The electron affinity of mercury is not positive, as its atom forms no stable anion. Vanadium's electron affinity is 51 kJ/mol. The element palladium has an electron affinity of 54 kJ/mol.